| crystal | symmetry | case | experimental value | theory | remark | result |
|---|---|---|---|---|---|---|
| Hf2PtAs | P21/m | - | - | r²SCAN | - | volume-normalised absorption cross-section of a small spherical particle in water over 400–700 nm 12 μm²/μm³; volume-normalised absorption cross-section of a small spherical particle in water over 700–1350 nm 6.5 μm²/μm³ |
| Sr₃LaCu₂O₈ | Amm2, no. 38 | - | - | r²SCAN | - | bulk modulus B 134 GPa |
| Pd₂Pt₃Cu₃ | C2/m, no. 12 | - | - | r²SCAN | - | ω_p 4.15 eV; rms band velocity at the Fermi level 3.26 ×10⁵ m/s; ρ_0λ product 11.2 ×10⁻¹⁶ Ω m²; lowest free-carrier plasma energy 3.71 eV; maximum Drude plasma frequency 4.38 eV; ρλ product along the best axis 10.4 ×10⁻¹⁶ Ω m² |
| FeCo₃ | P4/mmm, no. 123 | Co–Fe antisite pair, charge: 0 | - | r²SCAN | - | E_f (close antisite pair) 0.08 eV |
| AlGaAs₂(100) [zincblende (110)]/SiB₃(110) heterointerface | - | - | - | r2SCAN+rVV10 with HSE06 band edges | - | valence band offset ΔE_v (positive if lower in the substrate) 0.485 eV; conduction band offset ΔE_c (positive if lower in the substrate) 0.0460 eV |
| MnPt(101) on a LaRh₂(111) substrate | - | - | - | r2SCAN+rVV10 | - | work of interfacial separation 2.96 J m⁻²; shortest interatomic distance across the interface 2.66 Å; contact potential difference Φ(film) − Φ(substrate) 2.04 eV |
| chalcopyrite MgGeAs₂ | - | - | - | r2SCAN+rVV10 | - | max. principal κ_L (300 K, BTE, r2SCAN) 15.93 W/m·K |
| a-In₄₀O₆₀ | - | C substituting for O (C_O), mean over sites | - | HSE06 | this method failed its lab check; a learned potential made the glass; only 1 of 6 sites gave a value; it probably ionises further | (2+/0) CTL above the VBM 2.91 eV; (2+/0) CTL below the CBM -0.80 eV |
| La₂Pd₄Zn₃In | P4̄m2, no. 115 | - | - | r²SCAN | - | unsigned quadrupole coupling constant (QCC) of In 137 MHz; highest ν_NQR(In) 22.9 MHz |
| FrAsN₂ | Fd3̄m, no. 227 | - | - | HSE06 | - | mean atomic volume 16.9 Å³/atom |
| Lu₄Co₂NiZn | R3̄m, no. 166 | - | - | SevenNet-l3i5 (machine-learned potential) | - | heat of formation -0.35 eV/atom |
| Sr₃LaTa₃O₁₂ | R3m, no. 160 | CB electrons | - | HSE06 + SOC | - | (PF/τ)_max (300 K) 8.9 ×10¹⁰ W/(m K² s); (PF/τ)_max (600 K) 26 ×10¹⁰ W/(m K² s); (PF/τ)_max (900 K) 44 ×10¹⁰ W/(m K² s) |
| LaY2Pd9 | P4/mmm | Lu substituting for Y, 1 in 4 | - | HSE06 | - | electronic density of states near the Fermi level (within about 0.4 eV) 0.233 states/eV per atom |
| Zr₃NiPtAuZn₃ | P6̄, no. 174 | - | - | r²SCAN | - | CIELAB lightness L* 81; CIELAB red-green coordinate a* -1; CIELAB b* 3; CIELAB chroma C* 3 |
| MgSO₄ | I4₁/amd, no. 141 | - | MgSO4 (Pnma): volume = 11.30 Å³/atom (4 K, diffraction) | LDA | - | mean atomic volume 9.8 Å³/atom |
| La₃ZnAlS₇ | P6₃, no. 173 | Mg substituting for Al (Mg_Al) | - | r2SCAN with HSE06 band edges | - | unpaired electron count at charge +1 0.00; unpaired electron count at charge 0 1; unpaired electron count at charge -1 0.00 |
| Ca₂AgBiS₄ | P2/m, no. 10 | - | - | HSE06 | - | mean atomic volume 22.9 Å³/atom |
| Zr₄Cr | I4/m, no. 87 | - | - | r²SCAN | - | first-neighbor distance r(Zr–Cr) 2.95 Å |
| CuGeON | Pmc21 | - | - | r²SCAN | - | hull distance 102 meV/atom; atomisation energy per atom 4.48 eV/atom; volumetric mass density 5.23 g/cm³ |
| C₁₆H₂₃N₃O₆ | P1, no. 1 | - | - | r2SCAN+rVV10 | - | conduction-band effective mass at 3° to the b direction 2.3 m_e; electron effective mass m* along a direction tilted 5° from the reciprocal axis a* 9.9 m_e |
| rock salt YSe | Fm3̄m, no. 225 | +0.8% uniaxial strain along [001] | unstrained YSe (Fm-3m): volume = 23.76 Å³/atom (diffraction) | LAK | - | mean atomic volume 24.9 Å³/atom |
| BaSrAg₄ | Immm, no. 71 | - | - | r²SCAN | - | volume-normalised absorption cross-section of a small spherical particle in water over 400–700 nm 33 μm²/μm³; volume-normalised absorption cross-section of a small spherical particle in water over 700–1350 nm 8.0 μm²/μm³ |
| LiYPb₂ | P4/mmm, no. 123 | - | - | r²SCAN | - | optical reflectivity R at 450 nm 54 %; optical reflectivity R at 550 nm 59 %; optical reflectivity R at 633 nm 66 %; optical reflectivity R at 650 nm 67 % |
| C₇H₁₁NNiO₈ | P1̄, no. 2 | - | - | r2SCAN+U+rVV10 | - | spontaneous magnetization 0.094 T |
| UFe₄Si₄ | I4/m, no. 87 | +3.6% biaxial strain in the (001) plane | - | PET-OMat-S (machine-learned potential) | not the ground state | elastic strain energy 31.68 meV/atom; mean in-plane stress (negative in compression) 8.118 GPa |
| Na2BaS2 | P-3m1 | - | - | r2SCAN+rVV10 | - | hull distance 6 meV/atom; atomisation energy per atom 3.86 eV/atom; volumetric mass density 3.08 g/cm³ |
| Mg3AlSb3 | Pnma | 121Sb Mössbauer spectrum | - | r²SCAN | - | mean isomer shift δ with respect to InSb 0.94 mm/s |
| VF₅ | P4/n, no. 85 | at 6 GPa | - | G0W0+BSE | - | binding energy of the lowest Q = 0 exciton 3.572 eV; energy of the lowest optically active exciton 4.113 eV; n(589 nm) with excitonic effects 1.703 |
| L12 Ni₃Pt | - | - | - | PBEsol | - | electronic density of states near the Fermi level (within about 0.2 eV) 1.627 states/eV per atom; spin polarization near the Fermi level -64.59 %; isotropic shear modulus μ (Hill approximation) 102.5 GPa; E_VRH 268.6 GPa; single-crystal elastic constant C11 320.2 GPa; single-crystal elastic constant C12 194.7 GPa |
| Ti₄IrAg | P4/mmm, no. 123 | - | - | PBEsol | - | lowest zone-center optical phonon frequency (negative if imaginary) 86.97 cm-1 |
| SrN₂ | I4/mmm, no. 139 | - | bulk modulus = 78 GPa (298 K, synchrotron powder XRD in a diamond-anvil cell) | r²SCAN | - | bulk modulus B 75 GPa |
| HfSnO₄ | Cmmm, no. 65 | CB electrons | - | HSE06 + SOC | - | thermopower S with 1e+18 carriers/cm³ at 900 K -506 μV K⁻¹; thermopower S with 1e+19 carriers/cm³ at 900 K -311 μV K⁻¹; thermopower S with 1e+20 carriers/cm³ at 900 K -135 μV K⁻¹ |